compound, symmetry, method, volume [Å³ per atom], expt.
antiperovskite Rb3AuO, Pm-3m, MACE-MPA-0 (machine-learned potential), 34, volume = 33.29 Å³/atom (diffraction)
cubic Fe, Fm3̄m, MEAM (force field), 12, volume = 11.58 Å³/atom (diffraction)